First-principles data

r²SCAN predicts that rhombohedral Ca2Cu2Si2Sr (space group R-3m) has an interband ε2 (0.5 eV) of 17, an interband ε2 (0.75 eV) of 8.5, an interband ε2 (1 eV) of 9.7, an interband ε2 (1.25 eV) of 8.9, an interband ε2 (1.5 eV) of 6.2 and an interband ε2 (2 eV) of 24.
r²SCAN predicts that Ra2Am(BO3)2 (space group C2/m) has a field gradient Vzz (Ra) of 28.2 ×10²¹ V/m², a field gradient's asymmetry (Ra) of 0.13, a field gradient Vzz (B) of 2.58 ×10²¹ V/m², a field gradient's asymmetry (B) of 0.04, a quadrupole coupling size (B) of 2.53 MHz and a highest NQR line (B) of 1.27 MHz.
r²SCAN+rVV10 gives monoclinic BiPdSb (space group P21/m) a mean Bader basin volume (Pd) of 20.2 Å³, a mean Bader basin volume (Bi) of 29.3 Å³ and a mean Bader basin volume (Sb) of 25.4 Å³.
HSE06 predicts that a niobium atom occupying a hafnium site (Nb_{Hf}) in melt-quenched amorphous La18.18Hf18.18O63.64 (at.%) (site-to-site average) (remark: this method missed its lab check; a learned potential made the glass; only 2 of 6 sites gave a value) has a vertical level above valence band (charge 0 to -1) of 5.37 eV and a vertical level below conduction band (charge 0 to -1) of 0.00 eV.
HSE06 gives ZnO (space group Pm-3n) a calculated least direct gap of 2.68 eV and a density of 4.62 g/cm³. In the lab, ZnO (P63mc) shows a band gap of 3.3 eV (298 K) and a density of 5.606 g/cm³ (bulk).
rSCAN predicts that RhPt (space group R-3m) has a formation energy of 0.00 eV/atom.
r²SCAN gives Ce3ThO8 (space group Pm-3m) an energy above hull of 7 meV/atom, a cohesive energy of 7.21 eV/atom, a density of 7.87 g/cm³ and a formation energy with spin-orbit coupling of -3.834 eV/atom.
RPA@r²SCAN gives monoclinic As2Te5 (space group C2/m) (remark: doubtful: it includes the strain energy of another functional's geometry) a formation energy of 0.06 eV/atom.
HSE06 gives a tin-site vacancy (V_{Sn}) in antiperovskite OSnSr3 (space group Pm-3m) (remark: further charges may be stable) a transition level above valence band (+2/+1) of 0.16 eV, a transition level below conduction band (+2/+1) of 0.00 eV, a transition level above valence band (+1/0) of 0.16 eV and a transition level below conduction band (+1/0) of 0.00 eV.
PBEsol ΔSCF, scaled to measurement predicts that monoclinic GdLuO4Rb2 (space group P2/m) has an estimated energy of Ce³⁺'s lowest 4f-5d absorption of 2.27 eV.
r²SCAN+rVV10 predicts that rhombohedral GeInTe3 (space group R-3) has a mean phonon frequency (In) of 93 cm-1, a mean phonon frequency (Ge) of 189 cm-1 and a mean phonon frequency (Te) of 98 cm-1.
r²SCAN+rVV10 gives monoclinic CuSe4Te (space group P2/c) a permittivity at 633 nm (ε1) of 3.1 and a permittivity at 633 nm (ε2) of 19.